First-principles data

AgSnSbS4 (space group Imma), holes | HSE06 + SOC | Seebeck coefficient at 300 K (doping 1e+18 per cm³): 646 μV/K | Seebeck coefficient at 300 K (doping 1e+19 per cm³): 448 μV/K | Seebeck coefficient at 300 K (doping 1e+20 per cm³): 254 μV/K | Seebeck coefficient at 300 K (doping 1e+21 per cm³): 92 μV/K
TiCuAl (space group P-62m) | DFT (r2SCAN) | interband ε2 (3 eV): 12 | interband ε2 (5 eV): 12
LaPdSi (space group P-6m2), -1.2% uniaxial deformation along [1-100] | vdW-DF-cx (remark: doubtful: it relaxed to a cell whose proportions differ from the given one's by over 8%) | density of states within about 0.2 eV of the Fermi level: 0.789 states/eV per atom | mean Fermi velocity: 3.511 10⁵ m/s | energy relative to the unstrained cell: 0.578 meV/atom | uniaxial stress, positive in tension: -0.594 GPa
K2S3O6 (space group Pnma) | DFT (r2SCAN) | isochoric specific heat at 298 K: 0.729 J/(g K)
Ba2IrN (space group P4/mmm) | r2SCAN+rVV10 | energy of formation: -0.61 eV per atom
MoAl12 (space group Im-3) | DFT (r2SCAN) | superconducting temperature at other mu star (0.10): 0.12 K | superconducting temperature at other mu star (0.16): 0.00 K
Sr4CuIn3 (space group Pmm2) | DFT (r2SCAN) | elastic constant (C44): 12.6 GPa | elastic constant (C55): 15.5 GPa | elastic constant (C66): 22.8 GPa
Cd3Mn2Te5 (space group I-4m2) | r2SCAN+rVV10 shifted to the HSE06 gap | calculated onset above band gap: 0.03 eV | onset of direct absorption at 10 per μm: 2.93 eV | direct absorption at 589 nm: 0.00 per μm | efficiency of an ideal solar cell 0.5 μm thick by direct absorption: 16.1 %
Y3Ni2IrIn3 (space group P-62m) | DFT (r2SCAN) | absorption of a small sphere in water (400 to 700 nm): 17 μm²/μm³ | absorption of a small sphere in water (700 to 1350 nm): 7.0 μm²/μm³
Sc3Zn2In (space group P4/mmm) | PET-OMat-S (machine-learned potential) | volume: 20.1 Å³ per atom
K5CuSb2 (space group R-3m) | r2SCAN+rVV10 and r2SCAN | electron Frohlich coupling: 1.35 | electron polaron binding: 19 meV | electron polaron mass: 0.28 m_e | hole Frohlich coupling: 4.34 | hole polaron binding: 65 meV | mean longitudinal polar phonon: 14 meV
AlSi2ON3 (space group P63/m) | DD-r2SCANH | calculated band gap: 5.98 eV [observed: band gap 6.2 eV (beta-sialon, ceramic)]